Calculated properties

Within r2SCAN+rVV10, SiO2-B2O3-SrO glass (22 mol% B2O3 and 14.6 mol% SrO, balance SiO2) (remark: a learned potential made the glass) is found to have a longitudinal speed of sound of 4.76 km/s and a transverse speed of sound of 2.79 km/s.
cubic CaFe4Sb12 [Im-3, no. 204] was studied in rVV10, where its longitudinal speed of sound equals 4.40 km/s, its transverse speed of sound equals 2.53 km/s and its Debye temperature equals 289 K.
tetradymite-type Sb2Te2Se was studied in revPBE+D3, where its longitudinal speed of sound equals 3.54 km/s, its transverse speed of sound equals 2.09 km/s and its Debye temperature equals 215 K.
cobalt triantimonide skutterudite was studied in PBE+D3, where its longitudinal speed of sound equals 4.79 km/s, its transverse speed of sound equals 2.84 km/s and its Debye temperature equals 329 K. As measured, it has a longitudinal speed of sound of 4590 m/s (skutterudite), a transverse speed of sound of 2.64 km/s and a Debye temperature of 307 K (skutterudite, 298 K, from elastic constants, 99.5% dense).